First-principles data

At the DFT-r2SCAN level, tetragonal Ac1 Sb1 Te1 (I4/mmm, #139) shows a width of the photon-energy range with indefinite permittivity of 1.18 eV, a chroma in the L*a*b* color space of 23, a lightness in CIE L*a*b* colour space of 55, a CIE a* of 23, a b* color value (+ yellow, − blue) of -4 and a lowest of the three principal plasma energies of 1.69 eV. At the DFT-r2SCAN level, orthorhombic B1 Ni4 Y1 (Imma, #74) shows a cell volume per atom of 12.1 Å³ per atom. According to DFT-PBEsol, tetragonal In1 Pd5 Si1 (P4/mmm, #123) has an electron-phonon resistivity at 300 K of 8.0 uOhm cm. At the r²SCAN+U level, triclinic Ni3 O6 Te1 (P-1, #2) shows an E_f of -1.20 eV/atom. When Ni3 O6 Te1 (R3) is measured, the formation enthalpy is -1265 kJ/mol (powder, 298 K, transpiration vapour pressure). According to DFT-r2SCAN, alpha-ZrSi (Pnma, #62) has a theoretical density of 5.61 g/cm3, a ΔE vs. competing phases of -102 meV per atom, an E_coh of 6.16 eV/atom and an electronic DOS g(E_F) of 0.22 per eV per atom. In experiments on it, the density is 5.66 g/cm³ (FeB type). At the DFT-PBE level, rhombohedral C5 Ho1 Ta3 W1 (R3m, #160) (spin polarisation off) shows an E_f of -0.40 eV/atom. At the DFT-r2SCAN level, cubic Li3 Mn1 N2 (Pn-3m, #224) shows a theoretical density of 3.18 g/cm3, a ΔE vs. competing phases of 134 meV per atom, an E_coh of 3.43 eV/atom and an electronic DOS g(E_F) of 0.16 per eV per atom. Measurements on Li3 Mn1 N2 (cubic, CaF2-type superstructure) find a density of 3.07 g/cm³ (X-ray diffraction). At the DFT-r2SCAN level, trigonal Ca1 Cd1 Mg1 N2 (P3m1, #156) shows an electron DOS mass of 0.16 mₑ, a minimum directional electron effective mass of 0.12 mₑ, an electron effective mass in the heaviest direction of 0.19 mₑ, an interband spacing to the next-higher band at the electron band edge of 4.00 eV, a hole density-of-states effective mass of 2.50 mₑ and a hole effective mass in the lightest direction of 1.32 mₑ. According to r²SCAN+U+rVV10, monoclinic Bi2 Fe1 Mn1 O6 (Cm, #8) has a cell volume per atom of 13.0 Å³ per atom. According to r²SCAN+U, monoclinic Cl1 Cr2 F5 (C2, #5) has a largest atomic magnetic moment of 2.41 Bohr magnetons, a volume magnetization μ_0M of 0.00 T and an energy advantage of parallel spin alignment over the best alternative arrangement of -13 meV per magnetic atom. According to DFT-r2SCAN, orthorhombic I1 In1 Te1 (Pnnm, #58) has an electron effective mass m* of 0.23 mₑ. At the DFT-PBEsol level, alpha-GeTe (-3% axial strain along [1-100] at fixed cross-section) shows a computed direct band gap of 0.658 eV. At the rev-vdW-DF2 level, LiClO4 (I41/amd) shows a theoretical density of 2.47 g/cm3. Measurements on LiClO4 (Pnma) find a density of 2.43 g/cm³ (298 K). At the DFT-r2SCAN level, KNa3Co2O6 (P1) shows a net magnetization of 0.00 Bohr magnetons per atom. According to PBEsol, harmonic, hexagonal As1 Ca1 Pt1 (P6_3/mmc, #194) has a lowest Γ-point optical phonon frequency (PBEsol, negative if imaginary) of 52 cm^-1, a highest zone-centre vibrational frequency in PBEsol neglecting LO–TO splitting of 233 cm^-1, a PBEsol frequency of the softest cell-doubling mode (negative values denote imaginary modes) of 36 cm^-1, a largest imaginary phonon frequency from PBEsol (shown as negative, 0 if none) of 0 cm^-1, an ω_max (PBEsol phonons) of 253 cm^-1 and a PBEsol mean phonon frequency ⟨ω⟩ of 133 cm^-1. According to DFT-PBEsol, cubic Rb2Te has a cell volume per atom of 50.1 Å³ per atom.